Computed values

Formula	Symmetry	Theory	Remark	Result	experiment
Al1 Ga1 N3 Sc1	#107	PBEsol	doubtful	mean electronic relative permittivity 9.900; long-wavelength refractive index (mean over directions) 3.146	-
P1 S4 Sb1	#82	PBEsol	doubtful	mean electronic relative permittivity 12.58; long-wavelength refractive index (mean over directions) 3.547	-
Cd1 S1 Se2 Zn2	#119	PBEsol	doubtful	mean electronic relative permittivity 7.232; mean lattice thermal conductivity at 300 K 6.324 W/(m K); lattice thermal conductivity across the c axis at 300 K 6.968 W/(m K); mean lattice thermal conductivity at 300 K with a single isotope of each element 6.473 W/(m K); long-wavelength refractive index (mean over directions) 2.689	-
rutile (TiO₂)	-	PBE	-	mean electronic relative permittivity 7.927; long-wavelength refractive index (mean over directions) 2.815	electronic permittivity 6.34 (average over crystal directions), refractive index 2.616 (rutile, at 589 nm, lower of two principal indices)
ordered Cs₀.₇₅Na₀.₂₅I	#221	PBEsol	-	mean electronic relative permittivity 2.958; long-wavelength refractive index (mean over directions) 1.720; birefringence (extraordinary less ordinary index) 0.000	-
F8 Hg3 Pb1	#221	PBEsol	-	mean electronic relative permittivity 4.015; long-wavelength refractive index (mean over directions) 2.004; birefringence (extraordinary less ordinary index) 0.000	-
Cd2 S3 Zn1	#119	PBEsol	doubtful	mean electronic relative permittivity 6.330; long-wavelength refractive index (mean over directions) 2.516	-
ordered Cs₀.₂₅Li₀.₇₅F	#221	PBE	-	mean electronic relative permittivity 2.138; long-wavelength refractive index (mean over directions) 1.462; birefringence (extraordinary less ordinary index) 0.000	-
Pb1 S2 Se1 Zn2	#119	PBEsol	doubtful	mean electronic relative permittivity 7.716; long-wavelength refractive index (mean over directions) 2.778	-
HfO2	P42/nmc	PBEsol	-	mean electronic relative permittivity 5.133	HfO2 (phase not stated): electronic permittivity 4 (from refractive index squared)
Sr3CaSe4	Pm-3m	PBEsol	-	mean electronic relative permittivity 5.528; long-wavelength refractive index (mean over directions) 2.351; birefringence (extraordinary less ordinary index) 0.000	-
Li1 O1 Rb1	#129	PBEsol	doubtful	mean electronic relative permittivity 4.127; mean linear thermal expansion coefficient at 300 K 30.01 10⁻⁶/K; mean Grüneisen parameter at 300 K 0.151; long-wavelength refractive index (mean over directions) 2.031	-
zinc blende BSb	-	PBEsol	-	mean electronic relative permittivity 11.28; long-wavelength refractive index (mean over directions) 3.358; birefringence (extraordinary less ordinary index) 0.000	-
Al4SbAs3	P-43m	PBEsol	doubtful	mean electronic relative permittivity 10.57; long-wavelength refractive index (mean over directions) 3.252	-
K7NaO4	P-43m	PBEsol	-	mean electronic relative permittivity 3.235; long-wavelength refractive index (mean over directions) 1.799; birefringence (extraordinary less ordinary index) 0.000	-
Cd2 Se3 Zn1	#119	PBEsol	doubtful	mean electronic relative permittivity 8.468; long-wavelength refractive index (mean over directions) 2.910	-